DFT results

When Pr₂BeNiO₆ (space group R3̄, rhombohedral) is calculated with a learned potential, on a structure that the potential relaxed and DFT didn't, the volume after relaxation with a machine-learning interatomic potential instead of DFT is 10.03 Å³/atom, the MLIP formation energy (MLIP-relaxed structure, no DFT relaxation) is -2.719 eV per atom and the ML-potential decomposition energy (negative if stable, structure relaxed by the potential and not by DFT) is 110 meV/atom. We ran HSE06 on H in an interstitial position in AgCu₂TaSe₄ (space group P4̄2m, tetragonal) and found that its (+/0) CTL above the VBM is 0.95 eV, its (+/0) CTL below the CBM is 1.36 eV, its (0/−) CTL above the VBM is 1.21 eV and its (0/−) CTL below the CBM is 1.11 eV. When Ti₅Co₂ (space group C2/c, monoclinic) is calculated with r²SCAN, the lattice parameter a is 13.65 angstrom, the cell parameter along the b axis is 5.575 angstrom, the length of lattice vector c is 5.619 angstrom, the mass per unit volume is 5.556 g/cc, the mean NN distance is 2.329 angstrom and the ∠(a, c) of the conventional cell is 92.94 degrees. We ran r2SCAN+rVV10 on K₈PuO₆ (space group R3̄, rhombohedral) and found that its PDOS(EF) of plutonium 6d orbitals per eV per atom of Pu is 0.001, its PDOS(EF) of plutonium 5f orbitals per eV per atom of Pu is 0.95 and its PDOS(EF) of oxygen 2p orbitals per eV per atom of O is 0.036. We ran r²SCAN on β-FeP₄ and found that its 44 component of the elastic stiffness tensor in Voigt notation is 93.6 GPa, its 55 component of the elastic stiffness tensor in Voigt notation is 111 GPa, its 66 component of the elastic stiffness tensor in Voigt notation is 175 GPa, its 15 component of the elastic stiffness tensor in Voigt notation is -9.3 GPa, its 25 component of the elastic stiffness tensor in Voigt notation is 19.3 GPa and its 35 component of the elastic stiffness tensor in Voigt notation is -11.4 GPa. When Sc-site Nd in Sc₂O₂S (space group P6₃/mmc, hexagonal) (at the allowed chemical potentials that minimize its formation energy) is calculated with r2SCAN with HSE06 band edges, the defect formation energy at the valence band maximum (q = 0) is 1.10 eV. When the (100) surface of Fe3Pt4Ni2 (space group C2/m) (11.8 Å film) is calculated with r2SCAN+rVV10, the work function is 4.64 eV. When PdAu₃Ga₆ (space group P3m1, trigonal) (at a pressure of 4 GPa) is calculated with r²SCAN, the mean atomic volume is 17.7 Å³/atom. We ran PET-OMAD-S (machine-learned potential) on HfZrGe2 (space group P4/mmm) (remark: without LO-TO splitting) and found that its highest optical phonon frequency at Γ is 252 1/cm. We ran r2SCAN+rVV10 on a-Sn₁₀.₅In₁₀.₁Zr₉Ga₆.₅O₆₃.₉ (remark: a learned potential made the glass) and found that its average Z*(Ga) is 3.09 e, its average Z*(In) is 3.36 e, its average Z*(O) is -2.22 e, its average Z*(Sn) is 4.12 e and its average Z*(Zr) is 4.93 e. We ran r²SCAN on the Au_Zr + Zr_Au antisite pair in Zr₂Au (space group I4/mmm, tetragonal) (charge: 0) and found that its formation energy of a close antisite pair is 2.11 eV. When InGaO₃ (space group Pna2₁, orthorhombic) is calculated with r²SCAN, the calculated minimum direct band gap is 2.26 eV. Measurements on InGaO3 (β-Ga2O3 type, C2/m) find a band gap of 3.3 eV (approximate). When SiO₂ (space group C222, orthorhombic) is calculated with r²SCAN, the max. longitudinal piezo coefficient e is 0.01 C m⁻², the piezoelectric coefficient d33 maximized over crystal orientation is 0.1 pC/N, the highest shear-mode piezoelectric charge coefficient is 0.5 pC/N, the hydrostatic d coefficient magnitude is 0.0 pC/N, the maximum longitudinal piezoelectric voltage coefficient g33* is 5.0 mV m/N and the highest electromechanical coupling constant K² (thickness mode) is 0.0 %. When Ti₆C₃N₂ (space group C2/m, monoclinic) (-1% biaxial strain parallel to (010)) is calculated with optPBE-vdW, the mean atomic volume is 10.8 Å³/atom. We ran r²SCAN on arsenopyrite-type RuAsS and found that its mean atomic volume is 16.2 Å³/atom. We ran HSE06 on Al-site Si in θ-Al₂O₃ (space group C2/m, monoclinic) and found that its total magnetic moment in charge state +1 is 0 μ_B and its total magnetic moment in charge state -1 is 0 μ_B. We ran GGA-PBEsol on PbCd₂Se₂Te (space group P3m1, trigonal) and found that its C33 is 87.99 GPa, its C44 is 31.19 GPa, its νH is 0.316, its isotropic aggregate VP is 3.496 km s⁻¹, its transverse acoustic velocity vT in polycrystalline form is 1.814 km s⁻¹ and its ΘD (elastic) is 204.7 K. When Sc3FeGe3 (space group C2/m) is calculated with r²SCAN, the zz component of the Fe electric-field-gradient tensor in its principal axis system is -2.43 ×10²¹ V/m² and the Fe quadrupolar asymmetry parameter ηQ is 0.77. When olivine Cd₂GeO₄ is calculated with r2SCANh, the calculated band gap is 2.63 eV. Experimentally, it has a band gap of 3.15 eV (powder, photoelectrolysis spectra). When a S vacancy defect in BiScS₃ (space group P2₁/m, monoclinic) (Wyck. 2e, frac. coords [0.73, 0.25, 0.97]) is calculated with r2SCAN+rVV10 with HSE06 band edges (remark: further charges may be stable), the emission FWHM at room temperature for electron capture in charge state +2 is 0.35 eV. We ran HSE06 on CuHg₈Cd₇O₁₆ (space group C2/m, monoclinic) and found that its mass per unit volume is 8.70 g/cc and its energy above the convex hull of competing phases is 24 meV/atom. We ran r²SCAN on Hf₂TiN (space group Immm, orthorhombic) and found that its K0 is 166 GPa. We ran r²SCAN on ScNpO4 (space group Cmmm) and found that its electron density-of-states effective mass is 21 m_0, its conduction-band effective DOS at room temperature is 2.5e+21 cm^-3, its ΔE to next CB (same spin) is 0.06 eV, its effective mass of a hole (m*h) is 12 m_0, its hole DOS effective mass is 23 m_0 and its valence band effective density of states Nv at room temperature is 2.8e+21 cm^-3. When RbF4 (space group P1) is calculated with r²SCAN, the energy above the convex hull is 12 meV/atom, the cohesive energy of the solid is 2.10 eV per atom and the mass per unit volume is 2.98 g/cc.